Crystal, Symmetry, System, Theory, Remark, Result, experiment
CrPCl, -, sheet, HSE06, -, maximum local spin moment 2.888 μ_B, -
Li2Mn3VO8, Cmc21, -, r2SCAN, -, maximum local spin moment 3.700 μ_B, -
CdCoF4, Cmmm, shear strain of +3% between the [001] and [100] directions, PBEsol, -, maximum local spin moment 2.616 μ_B; strain energy 1.458 meV per atom; τ 1.075 GPa, -
ScZn2CrO5, P63/mmc, -, PBE+U, -, maximum local spin moment 3.020 μ_B, -
InAlS3, R32, "substitutional zinc impurity at the indium site (Zn_In), 1 of 6 replaced", PBE, -, maximum local spin moment 0.079 μ_B, -
NaCuO, I4/mmm, "substitutional cobalt impurity at the copper site (Co_Cu), 1 of 12 replaced", PW91, -, maximum local spin moment 1.739 μ_B, -
double perovskite Ba2MnMoO6, Fm-3m, -, HSE06, -, maximum local spin moment 4.530 μ_B, "ordered moment = 3.87 μB (for Mn, 1.5 K, neutron powder diffraction)"
Ag2Co2O3, P21/c, -, r2SCAN, -, maximum local spin moment 2.560 μ_B, -
K2MnV2O7, P-421m, -, PBEsol, -, maximum local spin moment 4.167 μ_B, -
VMoO5, -, "sheet, in-plane uniaxial ε = -2%, ⊥ shortest lattice translation", r2SCAN, -, "maximum local spin moment 0.629 μ_B; strain energy -3.158 meV per atom; σ_2D (uniaxial, tensile positive) -0.610 N/m", -
HfZrTi2O8, C222, "neutral O vacancy (next to 2 Ti and 1 Zr), 36-atom cell", r2SCAN, -, maximum local spin moment 0.206 μ_B, -
InCr2FeO4I4, -, sheet, PBEsol, not the ground state, maximum local spin moment 3.758 μ_B, -
FeNbO3, Cmcm, -, PBE+U, -, maximum local spin moment 3.700 μ_B, -
monoclinic CuMnO2, -, uniaxial strain ε = +0.75% along [010], PBE, -, maximum local spin moment 3.651 μ_B, "unstrained CuMnO2 (C2/m): ordered moment = 3.03 μB (for Mn, 4 K, neutron powder diffraction)"
K2NiF4, I4/mmm, -, revPBE, -, maximum local spin moment 1.554 μ_B, "ordered moment = 2 μB (K2NiF4 type, for Ni)"
tolbachite (CuCl2), C2/m, "sheet, 3-layer stack", PBE+D3(BJ), -, maximum local spin moment 0.517 μ_B, -
calcite-type FeBO3, R-3c, -, PBEsol, -, maximum local spin moment 3.676 μ_B, "ordered moment = 4.7 μB (for Fe, 77 K)"
rhombohedral double perovskite Ba2LaIrO6, -, -, PBEsol, doubtful, maximum local spin moment 1.126 μ_B, -
K5Cl4I, C2/m, "neutral chlorine monovacancy (V_Cl) (site 1 of 2), simulation box of 30 atoms", PBEsol, -, maximum local spin moment 0.010 μ_B, -
CoAl2O4 spinel, -, -, r2SCAN, -, maximum local spin moment 2.623 μ_B, "ordered moment = 1.9 μB (spinel, for Co, collinear, along [001])"
Hf3ZrCo2, Fd-3m, -, PBE, -, maximum local spin moment 0.000 μ_B, -
LaCeCu2Sn2, P-3m1, 1/1 SL, r2SCAN, -, maximum local spin moment 0.825 μ_B, -
VCo2Sn, Fm-3m, -, PBEsol, -, maximum local spin moment 1.015 μ_B, -
Sr3Fe2O5, Immm, -, HSE06, -, maximum local spin moment 3.353 μ_B, "ordered moment = 2.76 μB (for Fe, at 1.4 K, by neutron diffraction, on a powder)"
CoCl2, -, "sheet, bilayer, parallel stacking, Cl above subsurface Cl", LDA, -, maximum local spin moment 2.403 μ_B, -
VO2, Imma, FM state, r2SCAN, -, maximum local spin moment 1.091 μ_B, -
Cu2CoSn, Cmcm, -, PBE, doubtful, maximum local spin moment 0.358 μ_B, -
Ti2Rh5Cu2Al5, P4mm, -, optB88-vdW, doubtful, maximum local spin moment 0.156 μ_B, -
Hf3V2N5, Immm, -, LDA, doubtful, maximum local spin moment 0.000 μ_B, -
BaCuB2O5, C2, -, PBE+D3, -, maximum local spin moment 0.600 μ_B, -
EuAgBi, P63/mmc, "+3% biaxial strain in the (0001) plane, other dimensions held", PBE, -, maximum local spin moment 7.043 μ_B, -
MgFe2O3, -, "(001) film, about 13 Å thick, with Ni for the outermost Fe", PBEsol, -, maximum local spin moment 3.618 μ_B, -